{"formula": "Sn5S2Se2Te", "sg": "R3m, #160", "case": "1 GPa", "xc": "PBEsol", "volume [Å3/atom]": 25.6}
{"formula": "Ti2V2C3", "sg": "C2/m", "case": "-2.25% biaxial strain in the (001) plane", "xc": "PBEsol", "volume [Å3/atom]": 10.2}
{"formula": "ordered Ga0.5Al1.5O3", "sg": "R3, #146", "xc": "r²SCAN+U", "volume [Å3/atom]": 8.8}
{"formula": "LiV2O4", "sg": "R-3m", "xc": "r²SCAN+U", "volume [Å3/atom]": 10.0, "measured": "LiV2O4 (Fd-3m): volume 10.00 Å³/atom (295 K, diffraction)"}
{"formula": "Cs2Mg2Zn6As3P3", "sg": "C2", "case": "C2 order with 73% unlike pairs", "xc": "r²SCAN", "volume [Å3/atom]": 23.2}
{"formula": "AgBa2O2I", "sg": "R-3m, #166", "xc": "PET-OMAD-S (machine-learned potential)", "volume [Å3/atom]": 28.0}
{"formula": "W2Cd2K2Te4I3Cl3", "sg": "R3, #146", "xc": "r²SCAN+rVV10", "volume [Å3/atom]": 30.4}
{"formula": "Pb5GeO8", "sg": "P-1, #2", "case": "+2% equibiaxial strain in (001)", "xc": "r²SCAN+rVV10", "volume [Å3/atom]": 16.2}